First-principles data

We ran r²SCAN on ScRh3Al2 [#123] and found that its closest Rh–Al contact distance is 2.60 Å and its closest Sc–Rh contact distance is 2.73 Å.
When Hf3Nb2Sb3 [#129] is calculated with r²SCAN, the enthalpy of formation is -0.5 eV atom⁻¹.
We ran r²SCAN on Cs2PbHgCl6 [P4/mmm] (P4/mmm order with 67% unlike pairs) and found that its energy relative to the Fm-3m ordering is 6.104 meV per atom.
When Li9La2As5 [#186] is calculated with r²SCAN, the crystal density is 3.80 g cm⁻³, the formation energy ΔEcp relative to the most competing phases is 30 meV per atom and the cohesive energy Ec is 3.33 eV atom⁻¹.
We ran r²SCAN on BaSrCuSi3 [#69] and found that its elastic stiffness constant C11 is 151 GPa, its elastic stiffness constant C12 is 27.6 GPa, its elastic stiffness constant C13 is 30.2 GPa, its elastic stiffness constant C22 is 110 GPa, its elastic stiffness constant C23 is 23.5 GPa and its elastic stiffness constant C33 is 149 GPa.
We ran r²SCAN+U+rVV10, with HSE06's ε∞ on Cu2(BF4)F3 [#2] and found that its static dielectric constant ε0 is 4.
When LiPtAl2 [#225] is calculated with r²SCAN+rVV10, the enthalpy of formation is -0.9 eV atom⁻¹.
When Cs5RbH6 [#12] is calculated with r²SCAN+rVV10, the effective electron mass at 12° to the ab-plane normal is 0.47 mₑ, the me* (12° from [100]) is 0.49 mₑ and the electron effective mass along the b axis is 0.50 mₑ.
We ran r²SCAN on Sc2CuS [#63] and found that its enthalpy of formation is -1.2 eV atom⁻¹.
We ran r²SCAN + SOC on positive charge carriers (holes) in anatase TiO2 and found that its Seebeck coefficient at room temperature and a carrier concentration of 1e+18 cm⁻³ is 675 μV K⁻¹, its Seebeck coefficient at room temperature and a carrier concentration of 1e+19 cm⁻³ is 477 μV K⁻¹, its Seebeck coefficient at room temperature and a carrier concentration of 1e+20 cm⁻³ is 283 μV K⁻¹ and its Seebeck coefficient at room temperature and a carrier concentration of 1e+21 cm⁻³ is 120 μV K⁻¹.
We ran r²SCAN on HfZrO4 [Cmmm] and found that its density of states effective mass for electrons is 2.3 mₑ, its effective conduction band density of states (300 K) is 8.7e+19 cm^-3, its spacing of the two lowest CBs is 0.31 eV, its valence-band hole effective mass is 2.0 mₑ, its density of states effective mass of holes is 2.0 mₑ and its 300 K effective density of valence-band states NV is 7.1e+19 cm^-3.
We ran r²SCAN on α-Fe2O3 [#167] and found that its maximum on-site magnetic moment is 3.70 μ_B, its magnetization is 0.00 T and its energy of the lowest non-ferromagnetic order relative to the ferromagnetic state is -398 meV per magnetic atom. In the lab, it shows an ordered moment of 5 μB (α, corundum, for Fe) and a saturation magnetisation of 0.00314 T (α (hematite, corundum type), weak moment of canted antiferromagnet).
When Ca2Ag4Zn3Ga [#115] is calculated with r²SCAN, the 3d-projected local density of states at the Fermi level per eV per calcium atom is 0.61, the 4d-projected local density of states at the Fermi level per eV per silver atom is 0.051, the 3d-projected local density of states at the Fermi level per eV per zinc atom is 0.007, the 4s-projected local density of states at the Fermi level per eV per gallium atom is 0.048 and the 4p-projected local density of states at the Fermi level per eV per gallium atom is 0.82.
We ran r²SCAN+U on MgMn2O4 [#88] and found that its elastic stiffness constant C16 is 1.9 GPa.
When NbSe2 [#194] (+1.5% uniaxial deformation along [1-100]) is calculated with r²SCAN+D3(BJ), the atomic volume is 22 Å3/atom. In experiments on unstrained NbSe2 (P-6m2), the volume is 22.24 Å³/atom (diffraction).
We ran r²SCAN+U on MnV4O12 [#5] and found that its me* is 4.70 mₑ.
We ran r²SCAN with HSE06 band edges on interstitial Ba in BaAl4O7 [Pmn21] (remark: further charges may be stable) and found that its number of unpaired electrons in the +2 charge state is 0.00 and its number of unpaired electrons in the +1 charge state is 1.
We ran HSE06 on NaMgVO4 [#63] and found that its calculated E_gap is 5.2 eV.
When the (11-20) surface plane of SrCa2N2 [#164] (9.8 Å thin film) is calculated with PBEsol, the surface electron affinity χ is 2.1 eV.
When Ba3As2 [#167] is calculated with r²SCAN+rVV10, the enthalpy of formation is -1.3 eV atom⁻¹.
We ran r²SCAN on Gd3MgO [#221] and found that its enthalpy of formation is -1.2 eV atom⁻¹.
When conduction electrons in Ag2AsPSe4 [#1] is calculated with r²SCAN + SOC, the Seebeck coefficient at room temperature and a carrier concentration of 1e+18 cm⁻³ is -483 μV K⁻¹, the Seebeck coefficient at room temperature and a carrier concentration of 1e+19 cm⁻³ is -298 μV K⁻¹, the Seebeck coefficient at room temperature and a carrier concentration of 1e+20 cm⁻³ is -168 μV K⁻¹ and the Seebeck coefficient at room temperature and a carrier concentration of 1e+21 cm⁻³ is -69 μV K⁻¹.
We ran HSE06 + SOC on positive charge carriers (holes) in CaLu2O4 [#227] and found that its Seebeck coefficient at 600 K and a carrier concentration of 1e+18 cm⁻³ is 829 μV K⁻¹, its Seebeck coefficient at 600 K and a carrier concentration of 1e+19 cm⁻³ is 631 μV K⁻¹, its Seebeck coefficient at 600 K and a carrier concentration of 1e+20 cm⁻³ is 432 μV K⁻¹ and its Seebeck coefficient at 600 K and a carrier concentration of 1e+21 cm⁻³ is 235 μV K⁻¹.
When LaIrSi2 [#63] is calculated with optB86b-vdW, the DOS near EF (about ±0.2 eV) is 0.543 states/eV per atom.